Laboratory data

[measured] Cd4Be3Si3SeO12 (P-43n, Z = 2, powder diffraction): cell volume V = 612 Å³
[measured] BaTiO3 (R3m, hexagonal axes, 15 atoms per cell, diffraction): cell volume V = 192.6 Å³
[measured] Mg3Si2H4O9 (P63cm, Z = 2, 293 K, diffraction): cell volume V = 356.3 Å³
[measured] SmScO3 (Pnma, Z = 4, diffraction): cell volume V = 254.1 Å³
[measured] BAsO4 (I-4, 12 atoms per cell, diffraction): cell volume V = 135.1 Å³
[measured] C (diamond, Fd-3m, 8 atoms per cell, natural diamond): cell volume V = 45.38 Å³
[measured] Ag (face-centered cubic, Fm-3m, 4 atoms per cell, 293 K, printed as angstrom, possibly old kX scale): cell volume V = 67.79 Å³
[measured] Sc2Be17 (Th2Zn17 type, R-3m, hexagonal axes, 57 atoms per cell): cell volume V = 564.2 Å³
[measured] Li (Im-3m, 2 atoms per cell, 293 K, diffraction): cell volume V = 43.22 Å³
[measured] YPo (Fm-3m, Z = 4, X-ray diffraction): cell volume V = 244.3 Å³
[measured] SrLi2CrN3 (Pbca, Z = 8, diffraction): cell volume V = 708.2 Å³
[measured] LiPtF6 (R-3, hexagonal axes, Z = 3): cell volume V = 297.7 Å³
[measured] UGa3 (Pm-3m, Z = 1, diffraction): cell volume V = 76.63 Å³
[measured] Na3As (AsNa3 type (hP8), P63/mmc, 8 atoms per cell): cell volume V = 202.6 Å³
[measured] ErC3O5N9H8 (Fmm2, Z = 4, 296 K, diffraction): cell volume V = 1058 Å³
[measured] HgH4C4N2Cl2 (Imma, 52 atoms per cell, 293 K, diffraction): cell volume V = 702.1 Å³
[measured] Al3V (I4/mmm, 8 atoms per cell, diffraction): cell volume V = 118.9 Å³
[measured] Nb3ICl6 (Pa-3, 80 atoms per cell, diffraction): cell volume V = 1990 Å³
[measured] NaVS2 (α-NaFeO2 type, R-3m, Z = 3, hexagonal axes): cell volume V = 216.9 Å³
[measured] Ca3Fe2Si3O12 (Ia-3d, 160 atoms per cell, diffraction): cell volume V = 1753 Å³
[measured] NaTeAu (P63/mmc, 6 atoms per cell, diffraction): cell volume V = 153.2 Å³
[measured] SiMoP3O11 (R-3c, hexagonal axes, 192 atoms per cell, diffraction): cell volume V = 2453 Å³
[measured] C9H10ClNO (P-1, 44 atoms per cell, 293 K, diffraction): cell volume V = 449.8 Å³
[measured] CaNi2 (cubic Laves phase, Fd-3m, Z = 8, powder XRD): cell volume V = 381.4 Å³
[measured] UO2F2 (R-3m, hexagonal axes, Z = 3): cell volume V = 239.5 Å³
[measured] SrTiO3 (perovskite, Pm-3m, 5 atoms per cell, cubic perovskite cell): cell volume V = 60.24 Å³
[measured] CdC4N6 (Pnnm, 22 atoms per cell, diffraction): cell volume V = 361.3 Å³
[measured] ZnK(PO3)3 (R3, hexagonal axes, Z = 3): cell volume V = 621.5 Å³
[measured] Cr2S3 (hexagonal, P-31c, 20 atoms per cell): cell volume V = 342.1 Å³
[measured] KC6O4N2H3 (Cc, Z = 4, 293 K, diffraction): cell volume V = 750 Å³
[measured] ZrSiO4 (zircon, I41/amd, Z = 4): cell volume V = 258 Å³
[measured] Sr11InSb9 (Iba2, 84 atoms per cell, 120 K, diffraction): cell volume V = 2840 Å³